DFT results

Mg2Ag2BiSb (space group P-4m2) | PET-OMAD-S (machine-learned potential) | bulk modulus: 59 GPa
tantalum antimonide TaSb₂ (space group #12) | PET-OMAD-S (machine-learned potential) | bulk modulus: 108 GPa [expt.: bulk modulus 131.2 GPa (monoclinic, third-order Birch-Murnaghan fit, high-pressure synchrotron XRD)]
Si₂CSn (space group #42), +2% uniaxial strain along [001] | DFT-PBEsol | bulk modulus: 94 GPa
calcium nickel gallium silicide Ca₂Ni₄GaSi₃ (space group #99) | DFT-r2SCAN | bulk modulus: 105 GPa
iron cobalt boride FeCoB₂ (space group #11) | PET-OMat-S (machine-learned potential) | bulk modulus: 280 GPa
Ba4TeS3 (space group Pm-3m) | DFT-PBEsol | bulk modulus: 41 GPa
titanium tantalum silicide TiTaSi₂ (space group #166) | DFT-r2SCAN | bulk modulus: 139 GPa
γ-MgAgSb, at 6 GPa | DFT-PBEsol | bulk modulus: 95 GPa
Y-Pd-Ga compound YPdGa₂ (space group #63) | DFT-r2SCAN | bulk modulus: 107 GPa
ordered AlAs₀.₅P₀.₅ (space group #115) | DFT (LDA) | bulk modulus: 83 GPa
hafnium tantalum carbide Hf₂TaC₃ (space group #164) | DFT (LDA) | bulk modulus: 297 GPa
Y-Ti-Sn compound YTiSn (space group #129) | DFT-PBEsol | bulk modulus: 83 GPa
Mg₄SnSiO₈ (space group #216) | DFT-r2SCAN | bulk modulus: 169 GPa
AlB2-type YB2 (space group P6/mmm), at 12 GPa | PET-OMAD-S (machine-learned potential) | bulk modulus: 195 GPa
rock-salt YS (space group Fm-3m), at 1 GPa | DFT-PBEsol | bulk modulus: 108 GPa [expt.: YS (Fm-3m): bulk modulus 93 GPa (powder, high-pressure energy-dispersive XRD)]
Hf-Ni-Pd compound Hf₆NiPd₂ (space group #140) | DFT-PBE | bulk modulus: 135 GPa
ordered Na₀.₂₅Li₀.₇₅ (space group #225) | DFT-PBE | bulk modulus: 12 GPa
LuTaCS (space group #160) | DFT-PBE | bulk modulus: 166 GPa
InGaBP₃ (space group #44) | PET-OMat-S (machine-learned potential) | bulk modulus: 88 GPa
fcc La | DFT-PBEsol | bulk modulus: 26 GPa [expt.: bulk modulus 24.8 GPa (fcc)]
RbWMo2S3 (space group P21/m) | r²SCAN+rVV10 | bulk modulus: 43 GPa
zirconium tantalum niobium nitride Zr₂TaNbN₄ (space group #187) | MACE-MPA-0 (machine-learned potential) | bulk modulus: 301 GPa
zinc-blende GaP, -1% biaxial strain in the (001) plane | DFT-PBEsol | bulk modulus: 90 GPa [expt.: unstrained GaP (F-43m): bulk modulus 88.8 GPa]
scandium indium aluminum nitride ScIn₂AlN₄ (space group #65) | PET-OMAD-S (machine-learned potential) | bulk modulus: 199 GPa